Computed values

Within GGA-PBEsol, AuSbF6 (R-3) (remark: doubtful) is found to have a hole eff. mass (directional harmonic avg.) of 4.048 m_e.

a-Si₀.₆₃N₀.₂₂H₀.₁₅ (ρ = 2.048 g/cm³) was studied in r2SCAN with HSE06's shift (remark: a learned potential made the glass; this method failed a lab check: refractive index), where its refractive index at 633 nm equals 3.112.

Ti2V2Cu3 (P3m1) was studied in PET-MAD-S 1.6 (machine-learned potential), where its lowest zone-centre optic mode frequency (negative when imaginary) equals 147.9 cm^-1.

Within r2SCAN meta-GGA, TiSiC₂ (P-4m2, #115) (+2% strain applied along the [001] axis) is found to have a lowest zone-centre optic mode frequency (negative when imaginary) of 142.9 cm^-1.

Zr₄HfBN₄ (Cm, #8) was studied in SCAN+rVV10 (remark: doubtful: it includes the strain energy of another functional's geometry), where its ΔHf equals -1.81 eV/atom.

Within PET-OMAD-S (machine-learned potential), InPt₄Cd₃ (I4/mmm, #139) is found to have a bulk modulus of 156 GPa.

strontium fluoroiodide (SrIF) (P4/nmm, #129) was studied in r2SCAN + spin-orbit coupling, where its valence-band spin-splitting energy equals 0.00 meV, its α (VB spin splitting) equals 0.00 eV Å, its conduction-band spin splitting equals 0.00 meV and its coefficient α of the linear-in-k spin splitting in the conduction band equals 0.00 eV Å.

Within r2SCAN+rVV10, the cubic SiC₂N₄(100)/cubic PbS(100) interface is found to have a shortest film–substrate distance of 2.09 angstrom.

Within r2SCAN meta-GGA, an isolated Te solute atom in Ru₂DySi₂ (I4/mmm, #139) (remark: it replaces Si; with a chemical potential of -1.92 eV for the replaced atom) is found to have an impurity solution energy relative to its pure element of -0.52 eV.

C₂₄H₃₂O₅ (P1, #1) was studied in r2SCAN+rVV10, where its Bader partial charge averaged over C sites equals 0.17 e, its Bader partial charge averaged over H sites equals 0.06 e and its Bader partial charge averaged over O sites equals -1.16 e.

Within r2SCAN shifted to the HSE06 gap, TlFrF₂ (C2/m, #12) is found to have a static refractive index n(0) of 1.76, an ε∞ of 3.10, a refractive index at 589 nm of 1.80, a zero-frequency electronic birefringence Δn(0) of 0.016, a refractive-index anisotropy at 589 nm of 0.020 and a reciprocal dispersive power of 28.

Y₂GeS (I4₁/amd, #141) was studied in r2SCAN meta-GGA, where its unscreened free-electron (Drude) plasma energy equals 1.97 eV, its lowest-energy plasmon equals 16.63 eV, its solar-weighted absorptance of an optically thick sample equals 60 %, its fraction of daylight transmitted by a 10-nm-thick film equals 42 %, its energy width ΔE of the hyperbolic window equals 0.00 eV and its average imaginary part of the interband relative permittivity (800–2500 nm) equals 15.

yttrium nickel borocarbide (YNi₂B₂C) (I4/mmm, #139) was studied in r2SCAN meta-GGA, where its average linear thermal expansion coefficient at 300 K equals 7.8 10⁻⁶/K, its average linear CTE (300–1000 K) equals 9.2 10⁻⁶/K, its αL (full QHA, 300 K) equals 8.1 10⁻⁶/K, its electronic thermal expansion coefficient αel equals 0.1 10⁻⁶/K, its thermodynamic Gruneisen parameter (300 K) equals 1.49 and its thermal pressure coefficient at 300 K equals 4.4 MPa/K.

Within r2SCAN+U+rVV10, CdI2-type titanium dichloride is found to have a Bader partial charge averaged over Ti sites of 1.54 e and a Bader partial charge averaged over Cl sites of -0.77 e.

GdScCl6 (C2) was studied in r2SCAN+rVV10 shifted to the HSE06 gap, where its E_onset (direct absorption, α = 1/μm) equals 5.37 eV, its calculated excess of the optical onset over the energy gap equals 0.16 eV, its E_onset (direct absorption, α = 10/μm) equals 5.62 eV, its absorption coefficient at 589 nm from direct transitions equals 0.00 per μm and its ideal solar cell efficiency for a 0.5 μm thick absorber with direct absorption only equals 0.0 %.

MnHfGe (P-62m, #189) was studied in r2SCAN meta-GGA, where its ΔHf equals -0.63 eV/atom.

ordered W₀.₈₇₅Mo₀.₁₂₅Se₂ (P-6m2, #187) was studied in r2SCAN+rVV10, where its V/N equals 20.7 Å^3/atom.

Within r2SCAN meta-GGA, VMg₂N₃ (C2/c, #15) is found to have an electron effective mass of 1.20 m_e.

aluminum arsenate (AlAsO₄) (I4₁/amd, #141) was studied in SevenNet-0 (machine-learned potential), where its lowest zone-centre optic mode frequency (negative when imaginary) equals -133.4 cm^-1.

Within r2SCAN meta-GGA, gamma-cadmium hydroxide is found to have a r2SCAN band gap without spin-orbit coupling of 2.31 eV. Experiment gives Cd(OH)2 (P-3m1) a band gap of 4.45 eV (nanostructure, 40 nm, optical absorption).

An antimony-on-tellurium substitution in rock-salt strontium telluride (Fm-3m, #225) was studied in DD-RSH-CAM (remark: further charges may be stable), where its transition level (1+/3+) above Ev equals 0.15 eV, its transition level (1+/3+) below Ec equals 2.76 eV, its donor level (0/1+) above Ev equals 0.36 eV, its donor level (0/1+) below Ec equals 2.55 eV, its acceptor level (1−/0) above Ev equals 1.02 eV and its acceptor level (1−/0) below Ec equals 1.89 eV.

Within r2SCAN meta-GGA, α-ferric oxide is found to have a G-modulus of 87 GPa and a tensile modulus of 230 GPa. As measured, it has a shear modulus of 91 GPa (hematite, 298 K, isotropic average) and a Young's modulus of 275 GPa (hematite).

TiMnGeO₆ (P4₂nm, #102) (300 K) was studied in r2SCAN+U, where its cubic-to-harmonic force ratio in percent at classical thermal displacements equals 13, its four-phonon percentage of the total scattering rate of heat-carrying phonons equals 3 and its percentage of lattice thermal conductivity from wave-like tunnelling equals 4.

Within r2SCAN+rVV10, Rb2Eu2SbAs (P4mm) is found to have a net magnetization of 2.33 Bohr magnetons per atom.